DFT results

We ran HSE06 hybrid DFT on AgInSn (space group Ima2) and found that its cell volume per atom is 23 Å³ per atom.

We ran r2SCAN+rVV10 on Sr₈Sb₅Br (space group #82) and found that its cell volume per atom is 35 Å³ per atom.

We ran r2SCAN+rVV10 on tetragonal rutile stannic oxide and found that its cell volume per atom is 12 Å³ per atom. Experimentally, it has a volume of 11.92 Å³/atom (diffraction).

When Li2CoRh2O6 (space group C2/m) is calculated with r2SCAN+U, the cell volume per atom is 10 Å³ per atom.

When LiMoCl₆ (space group #148) is calculated with PET-OMat-S (machine-learned potential), the cell volume per atom is 24 Å³ per atom.

When TiCu₄Al₃ (space group #139) is calculated with DFT (PBEsol), the cell volume per atom is 13 Å³ per atom.

We ran r2SCAN+U on Tl₂Ni₂TeO₆ (space group #12) and found that its cell volume per atom is 14 Å³ per atom.

When AlZn₃GaSe₆ (space group #160) is calculated with HSE06+D3(BJ), the cell volume per atom is 22 Å³ per atom.

We ran r2SCAN+rVV10 on H₂Sn₂SOI₂ (space group #8) and found that its cell volume per atom is 24 Å³ per atom.

When Ba₂LaCu₃O₇ (LaBCO) (space group #47) is calculated with r2SCAN meta-GGA, the cell volume per atom is 14 Å³ per atom.

When TiOsIrAl (space group #216) is calculated with WC, the cell volume per atom is 14 Å³ per atom.

We ran MACE-MPA-0 (machine-learned potential) on Ga2SiO5 (space group Pnma) and found that its cell volume per atom is 12 Å³ per atom.

When AgCuIn2S4 (space group I-42m) is calculated with r2SCAN meta-GGA, the cell volume per atom is 23 Å³ per atom.

When KHClI (space group Pm) (at 8 GPa) is calculated with SCAN+rVV10, the cell volume per atom is 22 Å³ per atom.

We ran r2SCAN+U on BiCoO(PO₄) (space group #14) and found that its cell volume per atom is 13 Å³ per atom. As measured, it has a volume of 12.66 Å³/atom (diffraction).

When andradite (Ca₃Fe₂Si₃O₁₂) is calculated with r2SCAN+D4, the cell volume per atom is 11 Å³ per atom. Experiment gives it a volume of 10.96 Å³/atom (diffraction).

We ran r2SCAN+D3(BJ) on C₁₄H₈Hg₂I₄S₆ (space group #2) and found that its cell volume per atom is 18 Å³ per atom. Experimentally, it has a volume of 17.91 Å³/atom (100 K, diffraction).

We ran rVV10 on 3R-indium zinc sulfide and found that its cell volume per atom is 24 Å³ per atom. As measured, it has a volume of 22.65 Å³/atom (diffraction).

When Ti₂MoIn (space group #225) is calculated with r2SCAN meta-GGA, the cell volume per atom is 17 Å³ per atom.

We ran r2SCAN meta-GGA on Ta4Nb2Ga3C3 (space group C2/c) and found that its cell volume per atom is 14 Å³ per atom.

We ran r2SCAN meta-GGA on In₂MoTeO₈ (space group #65) and found that its cell volume per atom is 12 Å³ per atom.

When EuSnSbO₆ (space group #149) is calculated with r2SCAN meta-GGA, the cell volume per atom is 14 Å³ per atom.

We ran r2SCAN meta-GGA on ZrTiNb (space group #156) and found that its cell volume per atom is 20 Å³ per atom.

When LaHf3 (space group P-6m2) is calculated with r2SCAN meta-GGA, the cell volume per atom is 25 Å³ per atom.